Simulation summary

compound  space group  system  theory  remark  result  expt.
Co₂GaHf  P4/mmm, no. 123  -  r²SCAN  -  interband ε_2 at 3 eV 19; interband ε_2 at 5 eV 12  -
Ba11(CN2)2N6  P42/mnm  -  r²SCAN  -  E_above_hull 29 meV/atom; E_coh per atom 4.43 eV/atom; crystal density 5.12 g/cc  -
ScGa2 on O-terminated diamond(001)  -  -  r²SCAN  -  interface energy -3.95 J/m^2  -
Cu₄MnPd₃  Im3̄m, no. 229  -  r²SCAN  -  crystal density 9.86 g/cc; ΔE vs. competing phases 80 meV/atom; E_coh per atom 4.04 eV/atom; density of states at the Fermi energy 0.31 per eV per atom  -
LaVNiP2  I-4m2  -  r²SCAN  -  La 5d orbital occupancy per atom 2.1; La 4f orbital occupancy per atom 0.2; lanthanum 4f band centre (filled states only, Fermi level at zero) -1.92 eV; V 3d orbital occupancy per atom 4.0; vanadium 3d band centre (filled states only, Fermi level at zero) -2.15 eV; Ni 3d orbital occupancy per atom 8.9  -
CdCsGdSe₃  Cmcm, no. 63  -  GGA-PBEsol  -  spin magnetic moment of Gd 6.88 μ_B  -
ScMnFe2C  P4/mmm  -  PBEsol+DMFT  -  largest local d moment surviving at long times in the paramagnet 1.428 μ_B; largest instantaneous d-electron local moment 2.292 μ_B; quasiparticle mass enhancement 1/Z 2.655  -
BaIn₃Mg₃  Pmmn, no. 59  -  r²SCAN  -  compression modulus 39 GPa  -
ilmenite MgO₃Sn  -  -  rigid-ion Morse (force field)  -  volume per atom 11 Å³/atom  -
MoNi₅  P6̄2m, no. 189  -  optB88-vdW  doubtful: it includes the strain energy of another functional's geometry  formation energy per atom 0.0 eV/atom  -
Se₄Tl₃U  P2/c, no. 13  -  r²SCAN+rVV10  -  E_above_hull 10 meV/atom; E_coh per atom 3.85 eV/atom; crystal density 7.88 g/cc; ΔH_f (incl. SOC) -0.824 eV/atom  -
C₁₂H₂₄S₄  P2₁, no. 4  -  r²SCAN+rVV10  -  E(VB) − E(VB−1) 0.00 eV  -
Hg₀.₂₅Mg₀.₇₅S₀.₄₃₇₅Se₀.₅₆₂₅/Hg₀.₃₁₂₅Cd₀.₆₈₇₅S₀.₈₇₅Te₀.₁₂₅ heterostructure, pseudomorphic on InP(001)  -  -  HSE06 + SOC  -  conduction band offset of Hg₀.₃₁₂₅Cd₀.₆₈₇₅S₀.₈₇₅Te₀.₁₂₅ with respect to Hg₀.₂₅Mg₀.₇₅S₀.₄₃₇₅Se₀.₅₆₂₅ -0.706 eV; valence band offset of Hg₀.₂₅Mg₀.₇₅S₀.₄₃₇₅Se₀.₅₆₂₅ with respect to Hg₀.₃₁₂₅Cd₀.₆₈₇₅S₀.₈₇₅Te₀.₁₂₅ -0.606 eV; computed E_g(Hg₀.₂₅Mg₀.₇₅S₀.₄₃₇₅Se₀.₅₆₂₅) 2.430 eV; computed E_g(Hg₀.₃₁₂₅Cd₀.₆₈₇₅S₀.₈₇₅Te₀.₁₂₅) 1.118 eV  -
C7H11NO3S  Cc  -  r²SCAN+rVV10  -  V_zz at the N nucleus -11.3 ×10²¹ V/m²; EFG asymmetry (N) 0.11; absolute value of the nuclear quadrupole coupling constant of nitrogen 5.58 MHz; frequency of the uppermost N NQR line 4.34 MHz; V_zz at the S nucleus -3.48 ×10²¹ V/m²; EFG asymmetry (S) 0.97  -
chernovite-(Y) (AsO₄Y)  -  -  GGA-PBE  -  a 7.140 Å; unit-cell parameter c 6.337 Å  a = 7.044, c = 6.248 Å (zircon)
Y2Ir4InSn3  P-4m2  -  r²SCAN  -  density of states at the Fermi level 0.62 per eV per atom  -
Ba2Sr6RhAu  Fm-3m  -  r²SCAN  -  crystal density 3.92 g/cc  -
Ba2MgBi2  Cmc21  O on Bi's site, site 4a at 0 0.17 0.73, in the growth that favours it most  r²SCAN+rVV10 with HSE06 band edges  -  E_f(q = +1, E_F = E_VBM) 2.01 eV; E_f(q = 0, E_F = E_VBM) 2.46 eV; E_f(q = -1, E_F = E_VBM) 3.47 eV  -
Cl₆NaTeTl  P3̄1c, no. 163  -  r²SCAN+rVV10  -  E_above_hull 37 meV/atom; E_coh per atom 2.72 eV/atom; crystal density 3.43 g/cc; ΔH_f (incl. SOC) -1.152 eV/atom  -
CsPPb  R3m, no. 160  -  LAK  -  m_e* 0.40 m_0  -
Cl₆ISe₆W  P1̄, no. 2  -  r²SCAN+U+rVV10  -  electron effective mass m_n* (density of states) 2.1 m_0; conduction-band effective DOS at 300 K 7.4e+19 cm⁻³; splitting between the lowest CB and the next like-spin CB 0.06 eV; energy offset to the CBM of the other spin channel 0.30 eV; effective mass of a hole (m*_h) 2.6 m_0; valence band DOS mass 3.5 m_0  -
B₂Fe₂O₅  P1, no. 1  -  HSE  -  computed VBM–CBM gap 3.2 eV  B2Fe2O5 (P-1): band gap = 3.6 eV (absorption edge from diffuse reflectance)
Li6UO6  R-3m  -  HSE  -  computed VBM–CBM gap 4.1 eV  -
Bi2Ti2O7  C2/m  Ti vacancy  r²SCAN with HSE06 band edges  further charges may be stable  zero-phonon energy for electron capture at a centre of charge -1 2.41 eV; relaxation energy for electron capture in charge state -1 1.71 eV  -